Computed values

DFT (r2SCAN) run on KAm(SO4)2 (P-1) finished: on-site magnetic moment m_Am = 5.53 μ_B
DFT (r2SCAN) run on Mg-Co-Ni compound MgCoNi14 (Amm2) finished: on-site magnetic moment m_Mg = -0.05 μ_B, on-site magnetic moment m_Co = 1.89 μ_B
r²SCAN+rVV10 run on CsScNpS5 (Cmcm) finished: on-site magnetic moment m_Np = 2.94 μ_B
DFT (r2SCAN) run on Hf2CrNi9 (P4/mmm) finished: on-site magnetic moment m_Cr = 2.63 μ_B
DFT (r2SCAN) run on francium copper fluoride (Fr2CuF6) (I4/mmm) finished: on-site magnetic moment m_Cu = 0.52 μ_B
DFT (r2SCAN) run on Co-Rh-Pt compound CoRh9Pt2 (P4/mmm) finished: on-site magnetic moment m_Co = 2.30 μ_B
DFT (r2SCAN) run on Sc-Mg-Zr-Cu compound ScMgZrCu (P4mm) finished: on-site magnetic moment m_Sc = 0.06 μ_B, on-site magnetic moment m_Zr = 0.13 μ_B
r²SCAN+rVV10 run on Tl2SrPaBr8 (P2/m) finished: on-site magnetic moment m_Pa = 0.96 μ_B
DFT (r2SCAN) run on strontium iron boride (SrFe12B6) (R-3m) finished: on-site magnetic moment m_Sr = -0.08 μ_B, on-site magnetic moment m_B = -0.21 μ_B
DFT (r2SCAN) run on Co-Ni compound CoNi (C2/m) finished: on-site magnetic moment m_Co = 2.01 μ_B, on-site magnetic moment m_Ni = 0.77 μ_B; vs experiment: CoNi (alloy, Fm-3m): ordered moment 0.65 μB (for Ni, neutron diffuse scattering); CoNi (Fm-3m): ordered moment 1.8 μB (for Co, neutron diffraction)
DFT (r2SCAN) run on VNi2Rh6 (C2/m) finished: on-site magnetic moment m_V = -0.43 μ_B, on-site magnetic moment m_Ni = 0.63 μ_B
r²SCAN+U run on NiO6RbS2 (R-3) finished: on-site magnetic moment m_Ni = 1.66 μ_B, on-site magnetic moment m_O = -0.06 μ_B
r²SCAN+rVV10 run on NaUI4 (C2/m) finished: on-site magnetic moment m_U = 2.83 μ_B
r²SCAN+U+rVV10 run on manganese zirconium fluoride (MnZrF6) (C2/m) finished: on-site magnetic moment m_Mn = 4.22 μ_B
r²SCAN+U run on Ba2MnO6Sb (I4/mmm) finished: on-site magnetic moment m_Mn = 3.39 μ_B
r²SCAN+U+rVV10 run on rubidium tin vanadium bromide (RbSn2VBr8) (P-1) finished: on-site magnetic moment m_V = 1.88 μ_B